Simulation summary

## PbMgZn2Se2Te2 (space group Cm), lattice fixed to that of PbZn2CdSe2Te2
v2-sregTM results
calculated band gap: 1.2 eV

## TlAsF6 (thallium hexafluoroarsenate) (space group R-3), -3% isotropic strain within the (11-20) plane
PBEsol results
lowest optical phonon at the zone centre (negative if imaginary): 30.68 cm⁻¹
mean electronic relative permittivity: 2.487
long-wavelength refractive index (mean over directions): 1.577

## amorphous 55.6ZrO2–33.3TiO2–11.1Bi2O3 (mol%)
r²SCAN+rVV10 results
remark: a learned potential made the glass
electronic dielectric constant: 5.11
static dielectric constant: 26.2

## BiTaF8 (space group P21/m)
r²SCAN+rVV10 results
electron mass within layers: 10 m_e
electron density of states mass: 10 m_e
effective density of conduction states at 300 K: 8e+20 per cm³
distance to the next conduction band: 0.00 eV
hole mass: 6.7 m_e
hole mass within layers: 6.0 m_e

## NbW3(PO4)6 (space group P1)
r²SCAN+U results
mean electron effective mass: 3.60 electron masses

## CoWO3(SeO4) (space group Pbcm)
r²SCAN+U+rVV10 results
volume: 13 Å³ per atom

## C15 NbCr2 (space group Fd-3m)
r2SCAN results
volume: 14 Å³ per atom
experimental value: volume = 14.13 Å³/atom (diffraction)

## ordered Ba0.75Sr0.25Al2 (space group R3m)
r2SCAN results
elastic constant (C11): 93.0 GPa
elastic constant (C12): 22.3 GPa
elastic constant (C13): 22.1 GPa
elastic constant (C33): 91.8 GPa
elastic constant (C44): 34.1 GPa
elastic constant (C14): -0.7 GPa

## Cu2AgB (space group R3m)
PET-OMat-S (machine-learned potential) results
lowest optical phonon at the zone centre (negative if imaginary): 68.45 cm⁻¹

## BaZnTi2O6 (space group C2/c)
r2SCAN results
density: 4.25 g/cm³

## CrPSe3 (space group C2/m)
LDA results
volume: 21 Å³ per atom

## Pm-3m ThRh3(100) on P42/mnm IrO2(110)
r²SCAN+rVV10 results
work of separation: 3.75 J/m²
shortest distance across: 2.28 Å
contact potential: -2.58 eV

## InGeTe3 (space group P-31m), interstitial hydrogen (H_i), in the growth limit that most favours this defect
r²SCAN+rVV10 with HSE06 band edges results
formation energy with Fermi level at valence band top (charge +1): 0.79 eV
formation energy with Fermi level at valence band top (charge -1): 2.57 eV

## CaCd2ZnTe4 (space group R3m)
LDA results
formation energy: -0.6 eV per atom

## Y2Pt6Ge (space group C2/m)
r2SCAN results
volume: 18 Å³ per atom

## La2IrPd3Sb4 (space group P-4m2)
r2SCAN results
nearest neighbours (Pd–Sb): 2.60 Å
nearest neighbours (Ir–Sb): 2.67 Å
nearest neighbours (La–Ir): 3.42 Å